DFT results

Crystal	Symmetry	Case	Theory	Remark	Result	experiment
MnB4	Pnnm, no. 58	at T = 300 K	r2SCAN	metallic, and in good metals electrons carry most of the heat; the lattice part leaves out scattering by electrons, so may be too high	electronic contribution to the thermal conductivity (WF law, PBEsol, 300 K) 20 W/mK; lattice thermal conductivity (kL) 71 W/mK; monoisotopic lattice thermal conductivity 75 W/mK; lattice thermal conductivity κL for 100 nm grains 31 W/mK; lattice thermal diffusivity (D_lat) 22 mm²/s; constant-volume volumetric heat capacity ρc_v 3.21 MJ/(m³ K); Cv-weighted anharmonic phonon linewidth as % of frequency 0.34	-
BaPdAlSi2	I-4m2, no. 119	-	r2SCAN	metallic, and in good metals electrons carry most of the heat	carrier thermal conductivity at 300 K according to the Wiedemann–Franz law 21 W/mK; Pugh's ratio B/G 1.72; P-wave velocity VP 5.19 km/s; transverse sound velocity 2.97 km/s; mean sound speed 3.30 km/s; characteristic Debye temperature Θ 360 K; minimum lattice thermal conductivity 0.84 W/mK	-
WMoRhPt	Pmmm	-	r2SCAN	metallic, and in good metals electrons carry most of the heat	carrier thermal conductivity at 300 K according to the Wiedemann–Franz law 46 W/mK; Pugh's ratio B/G 1.85; P-wave velocity VP 5.72 km/s; transverse sound velocity 3.21 km/s; mean sound speed 3.57 km/s; characteristic Debye temperature Θ 433 K; minimum lattice thermal conductivity 1.1 W/mK	-
Ca2PdGe3	P6/mmm, no. 191	-	r2SCAN	metallic, and in good metals electrons carry most of the heat	carrier thermal conductivity at 300 K according to the Wiedemann–Franz law 24 W/mK; Pugh's ratio B/G 1.57; P-wave velocity VP 4.89 km/s; transverse sound velocity 2.87 km/s; mean sound speed 3.18 km/s; characteristic Debye temperature Θ 338 K; minimum lattice thermal conductivity 0.76 W/mK	Debye temperature 298 K (calorimetric, specific heat)
Nb4SnGeB2	P-6m2, no. 187	-	r2SCAN	metallic, and in good metals electrons carry most of the heat	carrier thermal conductivity at 300 K according to the Wiedemann–Franz law 22 W/mK; Pugh's ratio B/G 2.26; P-wave velocity VP 5.98 km/s; transverse sound velocity 3.15 km/s; mean sound speed 3.53 km/s; characteristic Debye temperature Θ 420 K; minimum lattice thermal conductivity 1.1 W/mK	-
YFe4Al8	I4/mmm, no. 139	-	r2SCAN	metallic, and in good metals electrons carry most of the heat	electronic contribution to the thermal conductivity (WF law, PBEsol, 300 K) 33 W/mK; Pugh's ratio B/G 1.33; P-wave velocity VP 7.15 km/s; transverse sound velocity 4.38 km/s; mean sound speed 4.84 km/s; characteristic Debye temperature Θ 589 K; minimum lattice thermal conductivity 1.5 W/mK	-
RuPdP	F-43m, no. 216	-	r2SCAN	metallic, and in good metals electrons carry most of the heat	carrier thermal conductivity at 300 K according to the Wiedemann–Franz law 140 W/mK; Pugh's ratio B/G 2.55; P-wave velocity VP 6.11 km/s; transverse sound velocity 3.10 km/s; mean sound speed 3.47 km/s; characteristic Debye temperature Θ 426 K; minimum lattice thermal conductivity 1.2 W/mK	-
TiTaMo6	Amm2	-	r2SCAN	metallic, and in good metals electrons carry most of the heat	carrier thermal conductivity at 300 K according to the Wiedemann–Franz law 110 W/mK; Pugh's ratio B/G 2.57; P-wave velocity VP 5.93 km/s; transverse sound velocity 3.00 km/s; mean sound speed 3.37 km/s; characteristic Debye temperature Θ 399 K; minimum lattice thermal conductivity 1.1 W/mK	-
Hf3ZrN2	C2/m, no. 12	-	r2SCAN	metallic, and in good metals electrons carry most of the heat	carrier thermal conductivity at 300 K according to the Wiedemann–Franz law 12 W/mK; Pugh's ratio B/G 1.81; P-wave velocity VP 5.20 km/s; transverse sound velocity 2.94 km/s; mean sound speed 3.27 km/s; characteristic Debye temperature Θ 388 K; minimum lattice thermal conductivity 0.98 W/mK	-
MgIr2Sn2	Pmmn, no. 59	-	r2SCAN	metallic, and in good metals electrons carry most of the heat	electronic contribution to the thermal conductivity (WF law, PBEsol, 300 K) 30 W/mK; Pugh's ratio B/G 2.43; P-wave velocity VP 4.36 km/s; transverse sound velocity 2.25 km/s; mean sound speed 2.52 km/s; characteristic Debye temperature Θ 282 K; minimum lattice thermal conductivity 0.70 W/mK	-
Ta4Nb4Ru	I4/mmm	-	r2SCAN	metallic, and in good metals electrons carry most of the heat	carrier thermal conductivity at 300 K according to the Wiedemann–Franz law 29 W/mK; Pugh's ratio B/G 3.95; P-wave velocity VP 4.64 km/s; transverse sound velocity 2.02 km/s; mean sound speed 2.28 km/s; characteristic Debye temperature Θ 262 K; minimum lattice thermal conductivity 0.72 W/mK	-
Co2FeSi	Fm-3m	at 300 K	r2SCAN	metallic, and in good metals electrons carry most of the heat; the lattice part leaves out scattering by electrons, so may be too high	electronic contribution to the thermal conductivity (WF law, PBEsol, 300 K) 100 W/mK; lattice thermal conductivity (kL) 31 W/mK; monoisotopic lattice thermal conductivity 32 W/mK; lattice thermal conductivity κL for 100 nm grains 22 W/mK; lattice thermal diffusivity (D_lat) 9.4 mm²/s; constant-volume volumetric heat capacity ρc_v 3.32 MJ/(m³ K); Cv-weighted anharmonic phonon linewidth as % of frequency 0.39	-
Ni2ZnGe2	P-3m1, no. 164	-	r2SCAN	metallic, and in good metals electrons carry most of the heat	carrier thermal conductivity at 300 K according to the Wiedemann–Franz law 67 W/mK; Pugh's ratio B/G 2.40; P-wave velocity VP 5.19 km/s; transverse sound velocity 2.69 km/s; mean sound speed 3.01 km/s; characteristic Debye temperature Θ 374 K; minimum lattice thermal conductivity 1.0 W/mK	-
A15 Nb3Ir	-	-	r2SCAN	metallic, and in good metals electrons carry most of the heat	carrier thermal conductivity at 300 K according to the Wiedemann–Franz law 24 W/mK; Pugh's ratio B/G 2.11; P-wave velocity VP 5.77 km/s; transverse sound velocity 3.11 km/s; mean sound speed 3.47 km/s; characteristic Debye temperature Θ 402 K; minimum lattice thermal conductivity 1.0 W/mK	Debye temperature 409 K (A15)
LaNi2GeAs	P4/nmm	-	r2SCAN	metallic, and in good metals electrons carry most of the heat	carrier thermal conductivity at 300 K according to the Wiedemann–Franz law 29 W/mK; Pugh's ratio B/G 2.00; P-wave velocity VP 5.12 km/s; transverse sound velocity 2.80 km/s; mean sound speed 3.12 km/s; characteristic Debye temperature Θ 362 K; minimum lattice thermal conductivity 0.91 W/mK	-
Sr2In	I4/mmm	-	r2SCAN	metallic, and in good metals electrons carry most of the heat	carrier thermal conductivity at 300 K according to the Wiedemann–Franz law 22 W/mK; Pugh's ratio B/G 1.48; P-wave velocity VP 3.13 km/s; transverse sound velocity 1.86 km/s; mean sound speed 2.06 km/s; characteristic Debye temperature Θ 178 K; minimum lattice thermal conductivity 0.32 W/mK	-